Simulation summary

PrIrGe2 (space group Immm)
functional: DFT-r2SCAN
Pr 5d orbital occupancy per atom: 2.2
Pr 5d-band center vs. EF (occupied states): -2.69 eV
Ir 5d orbital occupancy per atom: 8.0
Ir 5d-band center vs. EF (occupied states): -2.87 eV
Ge 4s orbital occupancy per atom: 1.4
Ge 4s-band center vs. EF (occupied states): -8.74 eV

AgRu(SO4)2 (space group C2/m), temperature: 300 K
functional: DFT-r2SCAN
median phonon group velocity (heat-carrying modes): 2.2 km s⁻¹

3C-SiC (110)–Au3Cu interface
functional: DFT-r2SCAN
interface energy E_int: 1.92 J/m2

PtScTaO6 (space group P42nm)
functional: DFT-r2SCAN
shear modulus G: 91.6 GPa
tensile modulus: 242 GPa
Poisson's ratio: 0.32
density: 8.25 g cm⁻³
bulk modulus: 225 GPa
AU: 2.2

Ti5Pt3O (space group P6_3/mcm)
functional: DFT-r2SCAN
ε2 at 3 eV excluding the intraband (Drude) term: 21
ε2 at 5 eV excluding the intraband (Drude) term: 11

Y3IrO6 (space group R-3), interstitial Be
functional: the study of a defect (r²SCAN, against HSE06's band edges)
defect formation energy at mid-gap under the most favorable growth conditions: 3.32 eV
midgap interstitial formation energy E_form relative to the elemental phase: -1.14 eV

Au5Sn2Sb2 (space group C2/m)
functional: r²SCAN+rVV10
lightness (L*): 83
CIELAB a*: 0.00
b* (CIELAB color): 1
C*ab: 1

NbCo8 (space group I4/mmm)
functional: DFT-r2SCAN
optical absorption per unit volume of a small spherical particle in water between 400 and 700 nm: 9.9 μm²/μm³
optical absorption per unit volume of a small spherical particle in water between 700 and 1350 nm: 3.6 μm²/μm³

β-Al2TiO5 (space group Cmcm)
functional: r²SCAN+rVV10
shear modulus G: 106 GPa
tensile modulus: 271 GPa
observed: Young's modulus = 18 GPa (300 to 1260 K, mean over range, likely microcracked ceramic)

SrNb6O16 (space group Cm)
functional: r²SCANh
atomic volume: 12.9 Å³/atom

SrAuSn (space group P6_3/mmc)
functional: OFR2
E_f: -0.72 eV/atom

cubic Laves phase HfMo2
functional: DFT-PBEsol
atomic volume: 17.5 Å³/atom
observed: volume = 17.97 Å³/atom (diffraction)

Sc6TeSe4 (space group C2/m)
functional: DFT (LDA)
electronic DOS in a window of about ±0.4 eV centered on the Fermi energy: 0.698 states/eV per atom

Mg4Bi2N (space group I4/mmm)
functional: DFT-r2SCAN
single-crystal elastic constant C11: 89.0 GPa
single-crystal elastic constant C12: 53.9 GPa
single-crystal elastic constant C13: 38.9 GPa
single-crystal elastic constant C33: 100 GPa
single-crystal elastic constant C44: 12.2 GPa
single-crystal elastic constant C66: 50.9 GPa

Rb2LaNpO6 (space group Fm-3m)
functional: DFT-r2SCAN
Rb 4p orbital occupancy per atom: 5.9
centroid of the occupied Rb 4p PDOS (E_VBM = 0): -9.07 eV
La 5d orbital occupancy per atom: 1.2
centroid of the occupied La 5d PDOS (E_VBM = 0): -2.29 eV
La 4f orbital occupancy per atom: 0.2
centroid of the occupied La 4f PDOS (E_VBM = 0): -1.32 eV

TiNiAl2 (space group Cmcm)
functional: DFT-PBEsol
wavenumber of the lowest-lying optical phonon at the Brillouin zone centre (negative if imaginary): 158.8 cm^-1
EPC constant λ: 0.273
mean free path of electrons at 300 K: 5.901 nm